Mn3Na3SbP2 (P4/nmm); r2SCAN+rVV10; mean atomic volume 20.3 Å³ per atom
antifluorite K2Te; PET-OMat-S+D3(BJ) (machine-learned potential); mean atomic volume 44.1 Å³ per atom; vs expt.: volume 45.15 Å³/atom (diffraction)
CsCd(NO2)3 (R3); r²SCAN; mean atomic volume 14.7 Å³ per atom; vs expt.: volume 14.77 Å³/atom (diffraction)
AlTa (P4/mmm); vdW-DF; mean atomic volume 17.3 Å³ per atom